## trigonal Sr6N3ClF2 in P-3m1
r2SCAN shifted to the HSE06 gap results
RI at 589 nm (polarization ⊥ c): 2.19
n (E ∥ c, λ = 589 nm): 2.20

## monoclinic Tl2Pb2TeO6 in C2/m
r²SCAN results
minimum tellurium–oxygen bond distance d_min: 1.95 angstrom
minimum lead–oxygen bond distance d_min: 2.37 angstrom
minimum thallium–oxygen bond distance d_min: 2.55 angstrom

## β-InSe in P63/mmc, +3.6% shear strain between [1-100] and [11-20]
GW (G0W0@PBE) results
calculated bandgap: 1.21 eV
measured: InSe (P63/mmc): band gap = 1.34 eV (as the energy of the lowest free exciton, at 17 K, by optical absorption, on a single crystal)

## hexagonal La3CuGeS7 in P63, nitrogen at the sulfur position, site 6c at 0.11 0.59 0.73
r2SCAN with HSE06 band edges results
remark: further charges may be stable
number of unpaired electrons in the 0 charge state: 1
number of unpaired electrons in the -1 charge state: 0.00

## hexagonal Sc6RuAs2 in P-62m
r²SCAN results
ħω_p: 1.67 eV
square root of the mean-square Fermi velocity: 1.84 ×10⁵ m/s
resistivity–mean free path product (ρλ): 35.0 ×10⁻¹⁶ Ω m²
plasma frequency along the direction where it is lowest: 1.37 eV
max. plasma freq.: 2.15 eV
resistivity–mean free path product along the best axis: 21.7 ×10⁻¹⁶ Ω m²

## CoPt3Si8 in Pm-3m
r²SCAN results
calculated bandgap: 0.00 eV

## tetragonal Au4ZnBi in P4/mmm
r²SCAN results
Vzz(Zn): 1.06 ×10²¹ V/m²
(Vxx − Vyy)/Vzz at the Zn site: 0.00
absolute value of the nuclear quadrupole coupling constant of zinc: 3.13 MHz
position of the highest-frequency peak in the zinc NQR spectrum: 0.940 MHz
Vzz(Bi): 19.5 ×10²¹ V/m²
(Vxx − Vyy)/Vzz at the Bi site: 0.00

## In4GaAsSb4 in R3m, at 3 GPa
r²SCAN results
frequency of the lowest Γ-point optical mode (negative values denote imaginary frequencies): 25.85 cm⁻¹

## orthorhombic RbGaC9Te2 in Fmmm
r2SCAN+rVV10 results
average volume per atom: 18.5 Å³/atom

## monoclinic Cs2SrNb2O7 in C2/m
r2SCAN shifted to the HSE06 gap results
refractive index extrapolated to infinite wavelength: 2.04
high-frequency dielectric constant ε∞: 4.17
index of refraction at 589 nm: 2.10
birefringence Δn at long wavelengths: 0.071
birefringence at 589 nm: 0.074
Abbe no.: 25

## orthorhombic ZrV3Co2 in Fmm2
MACE-MPA-0 (machine-learned potential) results
formation energy: -0.05 eV atom⁻¹

## triclinic C20H20I3N4O2Re in P-1
r2SCAN+rVV10 results
E above hull: 229 meV/atom
cohesive energy Ec: 4.88 eV atom⁻¹
density ρ: 2.43 g cm⁻³
formation energy with SOC: -0.117 eV atom⁻¹

## monoclinic IrSiS in P21/c, iridium-site vacancy
r2SCAN with HSE06 band edges results
ZPL (e⁻ capture at q = +1): 1.02 eV
relaxation energy E_rel (electron capture, initial charge +1): 0.31 eV
average phonon energy for electron capture in charge state +1: 35 meV
lower bound on the Huang–Rhys factor S for electron capture in charge state +1: 8.9
classical nonradiative multiphonon (NMP) barrier for electron capture in charge state +1: 0.40 eV
Eem (radiative e⁻ capture, initial charge +1): 0.71 eV

## Y0.5Bi0.5LuO3/BaHf0.75Sn0.25O3 on BaSnO3(001)
a dielectric-dependent hybrid + spin-orbit coupling results
ΔEv (first layer relative to the second layer): 1.485 eV
calculated energy gap of the first layer: 4.136 eV
calculated energy gap of the second layer: 6.040 eV

## orthorhombic Sm2Ru3Ge5 in Ibam
r²SCAN results
real part of the dielectric function at 633 nm: 9.7
imaginary dielectric function ε2(633 nm): 16

## cubic Ce3Au3Bi4 in I-43d
r2SCAN+rVV10 results
E above hull: 0.0 meV/atom
cohesive energy Ec: 4.30 eV atom⁻¹
density ρ: 11.35 g cm⁻³

## triclinic CuCoP2O7 in P1
r2SCAN+U and HSE06 results
high-frequency dielectric constant ε∞: 3.11
ionic part of the relative permittivity: 7.24
real part of the refractive index: 1.76
double refraction: 0.086
electronic zero-frequency reflectivity R(0): 0.076
electronic polarizability volume: 11.9 Å³ per formula unit

## monoclinic Cu2TiTe3 in P21/m, two-dimensional (2D) nanosheet, 2 layers
r2SCAN+SOC results
density of states within about 0.2 eV of the Fermi energy: 0.195 states/eV per atom

## trigonal InAl4BAs6 in P3m1, germanium at the arsenic position (site 4 of 6), 1 in 24
r²SCAN results
remark: doubtful: the moment doesn't fit the electron count, so bands are partly filled on this k-mesh
total magnetization of the cell: 0.556 Bohr magnetons
maximum site-projected spin moment: 0.035 Bohr magnetons

## orthorhombic C5H6Br2N2 in Cmce
HSE06 results
calculated bandgap: 3.83 eV

## orthorhombic La2NiC4 in Ibam
r²SCAN results
ε2 at 3 eV excluding the intraband (Drude) term: 6.8
ε2 at 5 eV excluding the intraband (Drude) term: 4.6

## Cu2Al2SeS3 in C2, (20-1) surface, ending in Cu over S, from the bulk band edges
r²SCAN results
surface EA: 3.34 eV

## CdGeN2 in Pna21, Pr on Cd's site
HSE06 results
remark: 4f levels left out
ε(0/1+) − Ev: 2.25 eV
Ec − ε(0/1+): 0.02 eV

## monoclinic Sr2CrMoO6 in P21/c
r2SCAN+U results
onset of opposite-spin states below the top of the valence band: 0.57 eV
fully spin-polarised energy range at the bottom of the conduction band: 1.18 eV